K2PtCl6-type Rb₂TeCl₆ by r2SCAN+rVV10 (remark: without LO-TO splitting) -> highest zone-center phonon frequency 297 cm-1; vs experiment: highest zone-centre phonon = 300 cm⁻¹ (powder, Raman)
NbNiAl [Amm2, no. 38] by r²SCAN -> magnetisation 0.18 T, spin polarisation at Fermi level 0.0 %
Al₆ON₅Cl [Cc, no. 9] by r2SCAN+rVV10 -> bulk modulus 103 GPa
ordered K₀.₄Li₀.₆I [C2/m, no. 12], point defect Na_Li (4-fold site), 1 out of 9 by r²SCAN -> substitution energy 0.1 eV
Ag₅BiSe₄ [C2/m, no. 12] by r²SCAN (remark: elastically unstable) -> density 7.68 g/cm³
AgLiAl₂Te₄ [I4̄, no. 82] by r²SCAN -> formation energy -0.6 eV/atom
ZnFeP₂O₇ [P1̄, no. 2], for T = 300 K by r2SCAN+U -> lattice thermal conductivity (a) 2.0 W/(m K), lattice thermal conductivity (b) 2.9 W/(m K), lattice thermal conductivity (c) 2.4 W/(m K)
AgCrSe₂ [R3m, no. 160] by r2SCAN and PBEsol+U -> largest shear thickness coupling k2 0.3 %, largest clamped film e31f 0.21 C/m², largest harvesting figure 0.2 GPa
ordered Ga₀.₂₅Al₀.₇₅N [Pm, no. 6] by HSE06 -> calculated least direct gap 4.95 eV, calculated band gap with spin-orbit coupling 4.95 eV, density 4.04 g/cm³, energy above competing phases 4 meV/atom; vs experiment: Ga0.25Al0.75N (alloy, wurtzite, P63mc): band gap = 5.25 eV (film, 300 K, deep-UV photoluminescence)
LiMgAuSn [F4̄3m, no. 216], (311) face by r2SCAN+rVV10 (remark: perhaps lowered by a distortion) -> surface energy 0.7 J/m2
ZnCN₂ [I4̄2d, no. 122] by r²SCAN -> highest phonon frequency 2233 cm-1, highest longitudinal phonon frequency at gamma 2233 cm-1, mean phonon frequency 566 cm-1, Debye temperature of the mean phonon frequency 1085 K, widest phonon gap 720 cm-1, zero point energy 105.2 meV/atom
LaY₀.₂₅Sc₀.₇₅O₃–LaScO₃ heterointerface, coherently strained to (001)-oriented BaSnO₃ by a dielectric-dependent hybrid + SOC (remark: this method failed a lab check: barrier for electrons) -> electron barrier from the first layer into the second -0.127 eV
Ag₂SbBr₆ [Pnnm, no. 58] by r2SCAN+rVV10 -> field gradient Vzz (Ag) -1.96 ×10²¹ V/m², field gradient's asymmetry (Ag) 0.38, field gradient Vzz (Sb) -1.87 ×10²¹ V/m², field gradient's asymmetry (Sb) 0.44, quadrupole coupling size (Sb) 24.6 MHz, highest NQR line (Sb) 7.13 MHz
Ti₄NiZn₃ [P4/mmm, no. 123] by r²SCAN -> volume 15 Å³/atom
Nb₂Fe [I4/mmm, no. 139] by MS-B86bl -> density of states within about 0.4 eV of the Fermi level 0.839 states/eV per atom, spin polarisation near the Fermi level 28.09 %, largest spin moment on one atom 1.633 μB
MnTi4N5 [I4/mmm] by r²SCAN -> mean Bader charge (Mn) 1.43 e, mean Bader charge (Ti) 1.87 e, mean Bader charge (N) -1.78 e
Ba₂BN₂F [Pnma, no. 62] by r²SCAN -> highest phonon frequency 1746 cm-1, mean phonon frequency 346 cm-1, Debye temperature of the mean phonon frequency 663 K, widest phonon gap 626 cm-1, zero point energy 64.3 meV/atom, isochoric specific heat at 298 K 0.360 J/(g K)
beta-GeS2, Sm on the Ge site, Wyck. 4e, frac. coords [0.17, 0.69, 0.78] by HSE06 (remark: further charges may be stable; 4f levels left out) -> transition level above valence band (+3/+1) 0.85 eV, transition level below conduction band (+3/+1) 2.61 eV, transition level above valence band (+1/-1) 1.10 eV, transition level below conduction band (+1/-1) 2.37 eV
Rb₃TaPo₂S₂ [Fmm2, no. 42] by r2SCAN+rVV10 -> hole mass (along b) 0.51 m_e, hole mass (along c) 0.75 m_e
AlSi₃N₅ [Cmc2₁, no. 36] by r²SCAN -> volume 11 Å³/atom
Ag3Br2Cl2 [P-1] by r2SCAN+rVV10 -> states at the Fermi level per eV per atom of its element (Ag 4d) 0.25, states at the Fermi level per eV per atom of its element (Br 4p) 0.34, states at the Fermi level per eV per atom of its element (Cl 3p) 0.22
Ti₃ZnN [P6₃/mmc, no. 194] by optPBE-vdW -> density of states within about 0.4 eV of the Fermi level 0.520 states/eV per atom
Sb₆SeTe₈, neutral point defect Vac_Te (site 2 of 4) in a sheet, 30 atoms/cell by r²SCAN -> ionization energy 5.0 eV
Ag4Sn [I4/m] by r²SCAN -> plasma frequency 6.39 eV, rms Fermi velocity 10.3 ×10⁵ m/s, resistivity times mean free path 13.7 ×10⁻¹⁶ Ω m², lowest plasma frequency 6.38 eV, highest plasma frequency 6.39 eV, resistivity times mean free path along best axis 13.3 ×10⁻¹⁶ Ω m²
ordered MgGe₀.₅Si₀.₅N₂ [Pmn2₁, no. 31], point defect C_N, 4b (0.24, 0.81, 0.09) by r2SCAN with HSE06 band edges (remark: further charges may be stable) -> zero phonon line (electron capture at charge 0) 2.12 eV, relaxation energy (electron capture at charge 0) 0.64 eV, mean phonon energy (electron capture at charge 0) 74 meV, lower bound on the Huang Rhys factor (electron capture at charge 0) 8.7, classical barrier to nonradiative capture (electron capture at charge 0) 0.85 eV, emission peak if radiative (electron capture at charge 0) 1.47 eV
amorphous Sn38Zn34Ga28 oxide by r2SCAN with HSE06's shift (remark: a learned potential made the glass) -> refractive index at 633 nm 2.030
tetragonal HfO₂(101) on monoclinic MgV₂O₆(001), fit 2 by r2SCAN+rVV10 -> work of separation 1.05 J/m², shortest distance across 1.92 Å, interface dipole 0.705 eV
PdB2O4 [I-42d] by HSE06 -> electronic permittivity 3.66, refractive index 1.91, birefringence 0.036, reflectance below the gap 0.098, electronic polarisability 7.29 Å³ per formula unit
GeSi₅ [Imm2, no. 44], -2.25% axial strain in the [010] direction by r²SCAN -> lowest optical phonon at the zone centre (negative if imaginary) 122.6 cm⁻¹, mean lattice thermal conductivity at 300 K 65.27 W/(m K), mean lattice thermal conductivity at 300 K with a single isotope of each element 72.29 W/(m K)
UOBr₄ [I4/m, no. 87] by r2SCAN + SOC -> valence spin splitting 0.00 meV, valence spin splitting coefficient α 0.00 eV Å, conduction spin splitting 0.00 meV, conduction spin splitting coefficient α 0.00 eV Å
Fe₃Ni [Immm, no. 71] by r²SCAN -> plasma frequency 6.79 eV, rms Fermi velocity 5.09 ×10⁵ m/s, resistivity times mean free path 7.47 ×10⁻¹⁶ Ω m², lowest plasma frequency 6.64 eV, highest plasma frequency 7.08 eV, resistivity times mean free path along best axis 5.79 ×10⁻¹⁶ Ω m²
Fr₂EuP₂O₇ [C2/c, no. 15] by r²SCAN -> sizes of spin moments (with spin-orbit coupling, Eu) 6.74 μB, net spin moment (with spin-orbit coupling) 6.98 μB per formula unit